1. Pt3Sn (111)/Ga2O3 (0001) (corundum structure): r²SCAN+rVV10 with HSE06 band edges Φ_Bn 2.13 eV
2. CoPO4 in Pca21: r²SCAN+U electron effective mass m* 10.00 mₑ
3. Gd2OSe2 in Pnma, No. 62: r2SCAN Gd RMS displacement per axis at 298 K 0.084 angstrom, O RMS displacement per axis at 298 K 0.083 angstrom, Se RMS displacement per axis at 298 K 0.092 angstrom
4. NbPtCu in P-6m2: r2SCAN electric field gradient asymmetry η at the niobium nucleus 0.00, magnitude of the Nb quadrupole coupling constant 10.7 MHz, max. NQR freq. (Nb) 1.79 MHz, V_zz(Cu) 5.27 ×10²¹ V/m², electric field gradient asymmetry η at the copper nucleus 0.00
5. Bi2IrMgO6 in P21/c, No. 14: r2SCAN average volume per atom 13 A^3/atom
6. Ba2CrNpS6 in C2/m: r2SCAN mean Ba Bader volume 26.4 Å^3, mean Cr Bader volume 9.6 Å^3, mean Np Bader volume 17.6 Å^3, mean S Bader volume 26.9 Å^3
7. As2RaSi in I-42d, No. 122: r²SCAN+rVV10 shifted to the HSE06 gap theoretical absorption onset relative to the band gap 0.78 eV, direct absorption edge (α = 10 μm⁻¹) 2.62 eV, absorption coefficient at 589 nm from direct transitions 1.5 per μm, ideal PCE at 0.5 μm absorber thickness (direct transitions only) 14.8 %
8. hafnon (hafnium orthosilicate): HSE06 (remark: without LO-TO splitting) maximum zone-center phonon frequency (no LO-TO splitting) 1030 cm⁻¹; vs expt.: highest zone-centre phonon = 1018 cm⁻¹ (Raman spectroscopy)
9. IrSnAs in P21/c: r2SCAN L* 68, CIE 1976 a* coordinate 3, CIELAB yellow-blue coordinate b* -8, C* 9
10. tetragonal NbAs (001)/cubic InP (110) interface: r²SCAN+rVV10 shortest nearest-neighbor distance across the interface 2.53 angstrom
11. Co4Sc5Sn in P4/mmm, No. 123: r²SCAN+SOC μ₀M_spin 0.12 T
12. beta-silicon nitride, B-for-Si substitution: HSE06 emission bandwidth at 300 K for electron capture by a center of charge 0 0.70 eV
13. monoclinic Al2O3 (100)/orthorhombic CoAsS (100) interface, coincidence cell 2: r²SCAN+rVV10 work of separation (WoS) 0.412 J/m2, shortest nearest-neighbor distance across the interface 2.86 angstrom, dipole potential step across the interface 0.208 eV
14. LaNbO6Te in P-1, No. 2: r2SCAN C45 -0.1 GPa, C46 9.3 GPa, C56 7.6 GPa
15. CeCs4La3Te8 in R-3m, No. 166: r²SCAN+rVV10 nearest-neighbour bond length d(Ce–Te) 3.23 angstrom, nearest-neighbour bond length d(La–Te) 3.24 angstrom, nearest-neighbour bond length d(Cs–Te) 3.81 angstrom
16. Rb4Ca3H10 in I4/mmm: r2SCAN energy above hull (E_hull) 7 meV atom⁻¹, cohesive energy 2.39 eV per atom, D_calc 2.36 g cm⁻³
17. HfMoO8TiZr in P222, No. 16: MACE-MPA-0+D3(BJ) (machine-learned potential) average volume per atom 11 A^3/atom
18. tetragonal Pd4Se (100)/rhombohedral InF3 (01-12) interface: r²SCAN+rVV10 (remark: this method failed a lab check: work of separation) work of separation (WoS) 1.01 J/m2
19. AgBaTe3Y in Cmcm, No. 63, La-for-Ba substitution, growth conditions giving the lowest defect formation energy: r²SCAN+rVV10 with HSE06 band edges formation energy with the Fermi level at midgap 0.41 eV
20. wurtzite-stannite CdCu2Se4Si, F-for-Se substitution, Wyckoff position 4b at (0.23, 0.16, 0.64), most favourable chemical potential limit for the defect: r²SCAN with HSE06 band edges (remark: further charges may be stable) E_f(q = +1, E_F = E_VBM) 0.75 eV, E_f(q = -1, E_F = E_VBM) 3.84 eV
21. Ag2CuTaTe4 in P-42m, No. 111, p-type conduction: HSE06+SOC absolute Seebeck coefficient S(T = 300 K) at doping level N = 1e+18 cm⁻³ 431 μV K⁻¹, absolute Seebeck coefficient S(T = 300 K) at doping level N = 1e+19 cm⁻³ 240 μV K⁻¹, absolute Seebeck coefficient S(T = 300 K) at doping level N = 1e+20 cm⁻³ 105 μV K⁻¹, absolute Seebeck coefficient S(T = 300 K) at doping level N = 1e+21 cm⁻³ 36 μV K⁻¹
22. O2SbY2 in I4/mmm, No. 139: PBEsol average volume per atom 19 A^3/atom
23. AgCu3O2 in R-3m, interstitial Ag, in the growth that favours it most: r²SCAN with HSE06 band edges E_f(q = 0, E_F = E_VBM) 1.75 eV
24. AsIn5N4 in I-4m2, No. 119: PBEsol+SOC electronic density of states near the Fermi level (within about 0.2 eV) 0.146 states/eV per atom